Computed values

P63/mmc Zr(0001) on P-3m1 TiTe2(0001) by r2SCAN+rVV10 => ideal work of separation (W_sep) 1.90 J m-2, shortest interfacial contact distance 2.85 Å, contact potential difference Φ(Zr) − Φ(TiTe2) -0.651 eV
Dy4 Hg1 Ni1 in F-43m by r2SCAN => incompressibility 64 GPa
Ba1 Li1 Pu1 Te3 in Cmcm by r2SCAN+rVV10 => E_f -1.61 eV atom⁻¹
Ag1 Ga2 Pd1 Sc4 in R-3m by r2SCAN => EFG Vzz (Pd) 1.27 ×10²¹ V/m², (Vxx − Vyy)/Vzz at the Pd site 0.00, modulus of the palladium nuclear quadrupole coupling e²Qq/h 20.3 MHz, highest Pd NQR frequency 6.10 MHz, EFG Vzz (Ag) -0.89 ×10²¹ V/m², (Vxx − Vyy)/Vzz at the Ag site 0.00
O14 P5 Y1 in C2/c, F(O) defect, crystallographic site 8f, atomic coordinates (0.08, 0.07, 0.09) by DD-RSH-CAM => E(1-/1+) - E_VBM 6.56 eV, E_CBM - E(1-/1+) 3.79 eV
N1 V1 Y2 Zn1 in P4/mmm by r2SCAN => ħω_p 2.50 eV, root-mean-square Fermi velocity 4.08 ×10⁵ m/s, figure of merit ρ0λ 33.5 ×10⁻¹⁶ Ω m², lowest Drude plasma frequency 2.40 eV, maximum plasma energy ħω_p 2.69 eV, ρ0λ along the best axis 29.7 ×10⁻¹⁶ Ω m²
Cr2 Ir5 Ni1 in I4/mmm by r2SCAN+rVV10 => E_f -0.17 eV atom⁻¹
Fe1 O3 Rb3 in C2/m, F(O) defect (5-fold site), on 1 of 12 sublattice sites by AM05 => total spin moment ms of the cell 1 μB, maximum local spin moment 3.669 μB
Ir1 La2 Pd1 Zn1 in P4/nmm by r2SCAN => small-sphere absorption in water over the 400–700 nm range 16 μm²/μm³, small-sphere absorption in water over the 700–1350 nm range 5.2 μm²/μm³
Na15TlPt8H16F64 in C2 by r2SCAN => mean atomic volume 11.7 Å3/atom
laffittite (AgHgAsS3) by HSE06 => calculated energy band gap 2.09 eV; vs experimental value: band gap 1.9 eV (powder)
Al1 Pd1 Pt6 in P4/mmm by r2SCAN => mean atomic volume 14.9 Å3/atom